| Crystal | Space group | System | Theory | Remark | Result | expt. |
|---|---|---|---|---|---|---|
| Cs3Cd2SnF9 | P-3m1 | - | DFT-r2SCAN | - | mean Bader atomic volume of cesium 33.0 Å^3; mean Bader atomic volume of cadmium 14.1 Å^3; mean Bader atomic volume of tin 18.2 Å^3; mean Bader atomic volume of fluorine 15.4 Å^3 | - |
| hexagonal TiRhAs | P-62m | - | MS-PBEl | - | heat of formation -0.93 eV per atom | - |
| trigonal PtAgCu | P3m1 | - | DFT (LDA) | - | average DOS within approximately ±0.2 eV of the Fermi level 0.340 states/eV per atom; ⟨vF⟩ 8.785 10⁵ m/s | - |
| alpha-As2Te3 | C2/m | temperature: 300, bands: hse06, carriers: holes, doping: 19 | AMSET without the carriers' screening of phonons (r2SCAN's bands fitted to HSE06's, with spin-orbit coupling) | - | AMSET hole drift mobility at room temperature 300 cm²/Vs; second-best-axis μp at room temperature computed with AMSET 430 cm²/Vs; Fröhlich scattering fraction for holes in the impurity-free crystal at room temperature 93 %; polar optical phonon scattering rate of holes in the pure crystal at room temperature 26.0 per ps; μh (p = 10¹⁹ cm⁻³, 300 K, AMSET) 245 cm²/Vs; σ (p = 10¹⁹ cm⁻³, 300 K, AMSET) 393 S/cm | hole mobility 80 cm²/(V s) (300 K) |
| rhombohedral InSbTe3 | R3m | +4.5% shear deformation between [1-100] and [0001] | vdW-DF-cx | - | average DOS within approximately ±0.2 eV of the Fermi level 0.096 states/eV per atom | - |
| LaYIr2Ga4 | Amm2 | - | DFT-r2SCAN | - | maximum ρλ over the transport axes 19.1 ×10⁻¹⁶ Ω m² | - |
| tetragonal SrRhGa4Ge2 | P4/mmm | - | DFT-r2SCAN | - | size of the Ge NMR quadrupolar coupling CQ 22.0 MHz; max. NQR freq. (Ge) 3.67 MHz | - |
| h-BN | - | - | r2SCAN+rVV10 | without LO-TO splitting | maximum zone-center phonon frequency (no LO-TO splitting) 1362 cm-1 | highest zone-centre phonon 1367 cm⁻¹ (hexagonal, AA' stacking, infrared spectroscopy) |